Simulation summary

GGA-PBE predicts that AlAg [R-3m, #166] (cell parameters taken from AlCu) has a mean density of states in a window of roughly ±0.2 eV centred on EF of 0.301 states/eV per atom and a mean magnitude of the group velocity on the Fermi surface of 8.997 10⁵ m/s.
TPSS predicts that TaW3 [Pm-3m] (on the lattice of TaCo3) has a mean density of states in a window of roughly ±0.2 eV centred on EF of 0.983 states/eV per atom and a mean magnitude of the group velocity on the Fermi surface of 4.966 10⁵ m/s.
r²SCAN gives rock-salt NbC [Fm-3m] (-0.8% biaxial strain in the (111) plane) a mean density of states in a window of roughly ±0.2 eV centred on EF of 0.349 states/eV per atom, a mean magnitude of the group velocity on the Fermi surface of 8.526 10⁵ m/s, a direction-averaged ωp of 7.730 eV, a basal-plane Drude plasma energy ħω_p of 7.775 eV, an intraband plasma energy for polarisation parallel to the c axis of 7.638 eV and a product of resistivity and electron mean free path, averaged over directions of 7.105 10⁻¹⁶ Ω m².
optB88-vdW predicts that AlB2-type HfB2 [P6/mmm] has a mean density of states in a window of roughly ±0.2 eV centred on EF of 0.101 states/eV per atom.
GGA-PBE predicts that CrB-type CaSi [Cmcm] has a mean density of states in a window of roughly ±0.2 eV centred on EF of 0.451 states/eV per atom and a mean magnitude of the group velocity on the Fermi surface of 3.733 10⁵ m/s.
GGA-PBEsol gives ZrMo2 Laves phase a mean density of states in a window of roughly ±0.2 eV centred on EF of 0.545 states/eV per atom, a direction-averaged ωp of 5.109 eV and a product of resistivity and electron mean free path, averaged over directions of 11.50 10⁻¹⁶ Ω m².
GGA-PBEsol gives CaPd2As2 [I4/mmm, #139] a mean density of states in a window of roughly ±0.2 eV centred on EF of 0.363 states/eV per atom, a G_VRH of 30.59 GPa, an isotropic Young's modulus in the Voigt–Reuss–Hill (VRH) scheme of 83.34 GPa, a c11 of 149.5 GPa, a c12 of 56.54 GPa and a c13 of 86.26 GPa.
r²SCAN gives PdNiSi4 [P4/mmm] (on the lattice of CoNiSi4) a mean density of states in a window of roughly ±0.2 eV centred on EF of 0.232 states/eV per atom, a direction-averaged ωp of 4.636 eV, a basal-plane Drude plasma energy ħω_p of 4.515 eV, an intraband plasma energy for polarisation parallel to the c axis of 4.867 eV, a product of resistivity and electron mean free path, averaged over directions of 17.74 10⁻¹⁶ Ω m² and a ρ0λ within the basal plane of 19.27 10⁻¹⁶ Ω m².
GGA-PBEsol predicts that Lu [P63/mmc] has a mean density of states in a window of roughly ±0.2 eV centred on EF of 1.627 states/eV per atom, a mean magnitude of the group velocity on the Fermi surface of 3.120 10⁵ m/s, a direction-averaged ωp of 4.400 eV, a basal-plane Drude plasma energy ħω_p of 3.729 eV, an intraband plasma energy for polarisation parallel to the c axis of 5.502 eV and a product of resistivity and electron mean free path, averaged over directions of 9.409 10⁻¹⁶ Ω m².
r²SCAN gives Ti2RuCu [P4mm] (remark: doubtful: the average over energy may be far from the value at the Fermi level itself, and can even change the other way) a mean density of states in a window of roughly ±0.2 eV centred on EF of 0.855 states/eV per atom.
MS2 predicts that hcp Cd [P63/mmc] (at 3 GPa) has a mean density of states in a window of roughly ±0.2 eV centred on EF of 0.219 states/eV per atom and a mean magnitude of the group velocity on the Fermi surface of 13.94 10⁵ m/s.
GGA-PBE gives bcc Rb (under an applied pressure of 3 GPa) a mean density of states in a window of roughly ±0.2 eV centred on EF of 0.849 states/eV per atom, a mean magnitude of the group velocity on the Fermi surface of 6.502 10⁵ m/s, a direction-averaged ωp of 4.271 eV and a product of resistivity and electron mean free path, averaged over directions of 18.50 10⁻¹⁶ Ω m². Experiment gives Rb (Im-3m) at ambient pressure a plasma energy of 3.65 eV (from optical plasma edge, core polarisation neglected).
RPBE gives BaSi [Cmcm] a mean density of states in a window of roughly ±0.2 eV centred on EF of 0.301 states/eV per atom and a mean magnitude of the group velocity on the Fermi surface of 3.441 10⁵ m/s.
vdW-DF-C09 predicts that fluorite-type AuGa2 (under biaxial strain of +3% in the (001) plane) has a mean density of states in a window of roughly ±0.2 eV centred on EF of 0.327 states/eV per atom, a mean magnitude of the group velocity on the Fermi surface of 11.21 10⁵ m/s and an avg. in-plane stress (+ = tension) of 1.683 GPa.
DFT-LDA predicts that ScB2 [P6/mmm, #191] (cell parameters taken from YB2) has a mean density of states in a window of roughly ±0.2 eV centred on EF of 0.370 states/eV per atom, a mean magnitude of the group velocity on the Fermi surface of 5.488 10⁵ m/s, a G_VRH of 131.8 GPa, an isotropic Young's modulus in the Voigt–Reuss–Hill (VRH) scheme of 270.5 GPa, a c11 of 334.6 GPa and a c12 of 7.20 GPa. Experiment gives unstrained ScB2 (P6/mmm) a Young's modulus of 480 GPa (experiment quoted from Levchenko et al.).
DFT-LDA gives B2 TiRu (under biaxial strain of +3% in the (110) plane) a mean density of states in a window of roughly ±0.2 eV centred on EF of 0.272 states/eV per atom, a mean magnitude of the group velocity on the Fermi surface of 6.855 10⁵ m/s, a direction-averaged ωp of 4.802 eV and a product of resistivity and electron mean free path, averaged over directions of 14.85 10⁻¹⁶ Ω m².
GGA-PBE gives HfAl3 [I4/mmm, #139] (cell parameters taken from TiAl3) a mean density of states in a window of roughly ±0.2 eV centred on EF of 0.306 states/eV per atom and a mean magnitude of the group velocity on the Fermi surface of 6.457 10⁵ m/s.
DFT-LDA predicts that NiAs-type NiSb has a mean density of states in a window of roughly ±0.2 eV centred on EF of 0.473 states/eV per atom and a mean magnitude of the group velocity on the Fermi surface of 6.431 10⁵ m/s.
GGA-PBEsol gives NaAg2 [Fd-3m, #227] (+1.5% biaxial (001) strain at constant perpendicular cell length) a mean density of states in a window of roughly ±0.2 eV centred on EF of 0.279 states/eV per atom, a direction-averaged ωp of 5.999 eV, a basal-plane Drude plasma energy ħω_p of 6.016 eV, an intraband plasma energy for polarisation parallel to the c axis of 5.963 eV, a product of resistivity and electron mean free path, averaged over directions of 13.75 10⁻¹⁶ Ω m² and a ρ0λ within the basal plane of 13.62 10⁻¹⁶ Ω m².
r²SCAN predicts that SnCu [P63/mmc, #194] (cell parameters taken from AlCu) has a mean density of states in a window of roughly ±0.2 eV centred on EF of 0.415 states/eV per atom, a mean magnitude of the group velocity on the Fermi surface of 9.410 10⁵ m/s, a direction-averaged ωp of 10.62 eV, a basal-plane Drude plasma energy ħω_p of 11.70 eV, an intraband plasma energy for polarisation parallel to the c axis of 8.008 eV and a product of resistivity and electron mean free path, averaged over directions of 5.798 10⁻¹⁶ Ω m².
GGA-PBEsol predicts that Ba2N [R-3m, #166] has a mean density of states in a window of roughly ±0.2 eV centred on EF of 0.636 states/eV per atom and a mean magnitude of the group velocity on the Fermi surface of 2.944 10⁵ m/s.
r²SCAN predicts that Ti2NbCN2 [P3m1, #156] (cell parameters taken from Hf2NbCN2) has a mean density of states in a window of roughly ±0.2 eV centred on EF of 0.460 states/eV per atom.
GGA-PBEsol gives omega-Ti a mean density of states in a window of roughly ±0.2 eV centred on EF of 0.962 states/eV per atom, a mean magnitude of the group velocity on the Fermi surface of 2.294 10⁵ m/s, a direction-averaged ωp of 3.271 eV, a basal-plane Drude plasma energy ħω_p of 3.255 eV, an intraband plasma energy for polarisation parallel to the c axis of 3.304 eV and a product of resistivity and electron mean free path, averaged over directions of 13.82 10⁻¹⁶ Ω m². Experiment gives Ti (P63/mmc) a plasma energy of 2.52 eV (Drude fit by eye to infrared optical constants).
LDA (VWN) predicts that A15 V3Pt [Pm-3n] has a mean density of states in a window of roughly ±0.2 eV centred on EF of 1.349 states/eV per atom.